Simulation summary

K3Hg2PtO6 [C2/m] was studied in r2SCAN, where its site moments (Pt) equals 0.27 μB.

Mg2TiGeO6 [R3] was studied in AM05, where its hole mass (harmonic mean over directions) equals 1.590 m_e and its energy of mixing from MgTiO3 and MgGeO3 in the R-3 structure equals 26.58 meV/atom.

Within r2SCAN, Ta(PO4)2 [Pnma] is found to have a hole mass (along b) of 3.7 m_e, a hole mass (along c) of 8.1 m_e and a hole mass (along a) of 29 m_e.

Ba2GeTe3 [C2/c] was studied in r²SCAN+rVV10, where its volume equals 39 Å³/atom.

TaMoTe4 [Pmn21] was studied in r²SCAN+rVV10, where its calculated band gap equals 0.0 eV.

The 119Sn Mössbauer spectrum of Ca2MgPt2Sn3 [Cm] was studied in r2SCAN, where its mean isomer shift against CaSnO3 or SnO2 equals 1.83 mm/s.

H on O's site in amorphous TiO2 was studied in HSE06 (remark: this method failed its lab check; a learned potential made the glass; the carrier often lies away from the defect), where its standard deviation over sites of the transition level above valence band (0/-1) equals 0.17 eV and its standard deviation over sites of the transition level above valence band (+1/-1) equals 0.09 eV.

ordered BaPd2In0.5Ga1.5 [P-4m2] was studied in r2SCAN, where its interband ε2 (3 eV) equals 6.1 and its interband ε2 (5 eV) equals 5.5.

Within r2SCAN, Sc2PdAu [P4/mmm] is found to have a permittivity at 633 nm (ε1) of -3.9 and a permittivity at 633 nm (ε2) of 4.8.

Ba2SiO4 [P21/m] was studied in r2SCAN, where its mean phonon frequency (Ba) equals 101 cm-1, its mean phonon frequency (Si) equals 583 cm-1 and its mean phonon frequency (O) equals 420 cm-1.

Within r2SCAN, Sc4Cr2Al3C3 [C2/c] is found to have a states at the Fermi level of 0.35 per eV per atom.

Ca3MgFe2(CO3)6 [P-1] (300 K) was studied in r²SCAN+U, where its lattice thermal conductivity equals 3.8 W/(m K), its isotopically pure lattice thermal conductivity equals 3.9 W/(m K), its lattice thermal conductivity in 100 nm grains equals 3.2 W/(m K), its lattice thermal diffusivity equals 1.6 mm²/s, its isochoric heat capacity equals 2.40 MJ/(m³ K) and its heat capacity weighted anharmonic linewidth percent of frequency equals 2.3.

MgPt2Ag [I4/mmm] was studied in r2SCAN, where its mean interband ε2 from 800 to 2500 nm equals 22.

Ba3GeO5 [P-43m] was studied in r2SCAN, where its mean electron mass equals 0.41 m_e.

Hg2ZnSTe2 [Cm] was studied in PBEsol, where its calculated gap between filled and empty levels equals 0.000 eV.

Within HSE06, Ba3MgGeN4 [Pnna] is found to have a calculated least direct gap of 2.58 eV and a calculated band gap with spin-orbit coupling of 2.37 eV.

Within r²SCAN+U, Li2MnO2 [P-3m1] is found to have a shear modulus of 64 GPa and a Young's modulus of 163 GPa.

Hf3PdC [Cmcm] was studied in r2SCAN, where its absorption of a small sphere in water (400 to 700 nm) equals 21 μm²/μm³ and its absorption of a small sphere in water (700 to 1350 nm) equals 4.8 μm²/μm³.

a La3MgBi5(10-11) slab [P63/mcm] (terminated by half a layer of LaBi, with Bi beneath) was studied in r²SCAN+rVV10, where its outer atoms move out from slab middle (Bi) equals 0.10 Å and its outer atoms move out from slab middle (La) equals -0.26 Å.

V2Co3Ni [Cmmm] was studied in r2SCAN, where its lattice constant a equals 3.582 Å, its lattice constant b equals 10.85 Å, its lattice constant c equals 3.369 Å, its density equals 8.557 g/cm³, its mean distance to the nearest neighbour equals 2.433 Å and its shortest distance from Ni to its first shell of neighbours equals 2.459 Å.

CrCoIr2 [Pmmn] was studied in r2SCAN, where its states at Fermi level with spin-orbit coupling equals 0.57 per eV per atom and its cohesive energy with spin-orbit coupling equals 5.36 eV/atom.

Within HSE06, an InGeS3(100) slab [C2/m] (S-terminated, with S and InGe beneath, from the bulk band edges) is found to have a surface ionization energy of 6.1 eV.

When FeAl (Pm-3m) is measured, the volume is 12.32 Å³/atom (diffraction). Within r2SCAN, iron monoaluminide [Imma] is found to have a volume of 13 Å³/atom.

Nb3P [I-4] was studied in r2SCAN, where its unscreened plasma energy of free electrons equals 1.70 eV, its lowest plasmon equals 21.32 eV, its sunlight absorbed by an opaque piece equals 38 %, its daylight through a 10 nm film equals 17 %, its width of hyperbolic range equals 0.00 eV and its mean interband ε2 from 800 to 2500 nm equals 59.